Computed values

tetragonal In4P3As (#115)
functional: DFT-PBEsol
mean atomic volume: 26.1 A^3/atom

rhombohedral Rb3Ag3Sb2 (#166)
functional: r2SCAN+rVV10
mean atomic volume: 32.8 A^3/atom

hexagonal NaZrS2 (#194)
functional: DFT-PBE
mean atomic volume: 20.2 A^3/atom

orthorhombic cesium metatitanate (#63)
functional: r2SCANh
mean atomic volume: 23.3 A^3/atom

cubic cesium auride oxide (#221)
functional: DFT-r2SCAN
mean atomic volume: 38.8 A^3/atom
experiment: Cs3AuO (P63/mmc): volume 37.49 Å³/atom (diffraction)

orthorhombic AgBaPrSe3 (#63)
functional: DFT-PBE
mean atomic volume: 29.0 A^3/atom

orthorhombic NbWMo2 (#65)
functional: DFT (LDA)
mean atomic volume: 15.5 A^3/atom

Pd4CuAl3 (Im-3m)
functional: DFT-PBEsol
mean atomic volume: 13.8 A^3/atom